orthorhombic YWO$_4$ (Cmmm) | r2SCAN+U | bulk modulus B$_0$: 195 GPa
tetragonal UFeGa$_5$ (P4/mmm) | r2SCAN | bulk modulus B$_0$: 94 GPa
tetragonal MnCoZn (I4mm) | r2SCAN | bulk modulus B$_0$: 130 GPa
triclinic Tl$_5$VO$_5$ (P1), treated as non-magnetic | r2SCAN+rVV10 | bulk modulus B$_0$: 27 GPa
cubic Ti$_3$Bi (Pm$\bar{3}$n) | r2SCAN | bulk modulus B$_0$: 109 GPa
orthorhombic calcium zirconate (Pnma) | BLYP | bulk modulus B$_0$: 144 GPa [lab value: bulk modulus 154 GPa (high-pressure diffraction)]
HfNb3Fe8 (P3m1) | r2SCAN | bulk modulus B$_0$: 167 GPa
tetragonal Sr$_2$MgAu$_4$Si$_3$ (P$\bar{4}$m2) | r2SCAN | bulk modulus B$_0$: 87 GPa
orthorhombic CuPdSbS$_3$ (P2$_1$2$_1$2$_1$) | r2SCAN+rVV10 | bulk modulus B$_0$: 61 GPa
tetragonal Mg$_2$PtBi (P4/mmm) | r2SCAN | bulk modulus B$_0$: 64 GPa
tetragonal ScNi$_9$Ge$_2$ (P4/mmm) | r2SCAN | bulk modulus B$_0$: 194 GPa
Zr2Se (Pnnm) | r2SCAN | bulk modulus B$_0$: 125 GPa